Calculations on Mg₂IrSn [P6₃/mmc, no. 194] with r²SCAN yield a photon-energy span of the hyperbolic band of 0.01 eV, a chroma C* of 8, a CIE L* of 75, a red–green coordinate a* of 1, a colour coordinate b* of 8 and a lowest plasma energy ħω_p over all polarisations of 2.43 eV.

Calculations on FeCrF₆ [R3̄, no. 148] with r2SCAN+U yield an onset of opposite-spin states below the top of the valence band of 1.53 eV and an E_CBM(opposite spin) − E_CBM of 2.51 eV.

When NiO (Fm-3m) is measured, the shear modulus is 90.8 GPa (at 298 K, from the elastic constants), the Young's modulus is 220 GPa (298 K, fully dense), the Poisson's ratio is 0.28 (single crystal, 298 K), the C11 is 271 GPa (298 K, ultrasonic) and the C12 is 125 GPa. With optB86b-vdW, we obtain for NiO [Fm-3m] a G (polycrystalline average) of 78.0 GPa, a Young's modulus of a randomly oriented polycrystal of 208 GPa, a Poisson's ratio (polycrystalline average) of 0.333, a C11 of 374 GPa, a C12 of 125 GPa and a C13 of 125 GPa.

With r²SCAN, we obtain for BaMgSn2 [Pnma] a ΔH_f of -0.6 eV/atom.

Calculations on SrB2Se6 [Cmce] with r2SCAN+rVV10 yield a CBM effective mass of 0.91 m_0.

Calculations on Cs₃RbCu₂P₂ [Pm, no. 6] with r2SCAN+rVV10 shifted to the HSE06 gap yield a calculated absorption onset relative to the band gap of 0.32 eV, a photon energy at which the direct absorption coefficient reaches 10 μm⁻¹ of 2.38 eV, a 589 nm absorption coefficient due to k-conserving transitions of 3.0 per μm and a theoretical maximum power conversion efficiency of a 0.5 μm thick solar cell from direct absorption of 21.1 %.

Calculations on WN [Pm3̄m, no. 221] (-1% (001) biaxial strain) with HSE06 yield a mean density of states in a window of roughly ±0.2 eV centred on E_F of 0.201 states/eV per atom, an energy relative to the unstrained structure of 7.288 meV per atom and an average of the two in-plane principal stresses (tension taken as positive) of -10.44 GPa.

With r2SCAN+rVV10 with HSE06 band edges, we obtain for a MnPt (110)/BiF₃ (101) stack (remark: this method failed a lab check: a barrier's change between two metals on one substrate) a p-type Schottky barrier of 4.06 eV.

With r2SCAN+rVV10, we obtain for C24H16Cd2N18 [P-1] an energy above the convex hull of 294 meV per atom, a crystal binding energy relative to isolated atoms of 5.05 eV/atom and a mass density of 2.06 g cm⁻³.

Calculations on Zr₃SnO₈ [P4̄3m, no. 215] with r²SCAN yield a net spin moment of 0.0 μ_B/atom.

Calculations on BSeCl [Amm2, no. 38] ([010] axis strained uniaxially by +2%) with PET-OMAD-S+D3(BJ) (machine-learned potential) (remark: doubtful: it relaxed to a cell whose proportions differ from the given one's by over 8%; without LO-TO splitting) yield a top zone-centre optical mode of 990 1/cm.

Calculations on Nd2O2S [P-3m1] (at 600 K) with r²SCAN yield a phonon frequency below which 50% of the heat is carried for a grain size of 100 nm of 82 1/cm and a phonon frequency below which 90% of the heat is carried for a grain size of 100 nm of 172 1/cm.